Calculated properties

formula	symmetry	system	method	result	lab value
Na2AgSbBr6	No. 146	-	r2SCAN	lattice constant a 7.292 Å; c-axis lattice parameter 19.64 Å	-
cubic Laves phase SmRh2	-	-	B3LYP	lattice constant a 7.647 Å	a = 7.505 Å (diffraction)
A15 Ti3Ir	-	-	optB86b-vdW	lattice constant a 4.978 Å	a = 5.012 Å (experimental value quoted from ICSD 641115)
FeCo2PdNi4	No. 115	substitutional Au on the Ni site (next to 4 Co, 4 Ni and 4 Pd), 1 in every 16 substituted	r2SCAN	lattice constant a 3.665 Å; c-axis lattice parameter 6.930 Å; ⟨d⟩ from the doped site to its 12 NNs 2.641 Å; lattice volume change on a per-atom basis 2.167 %	-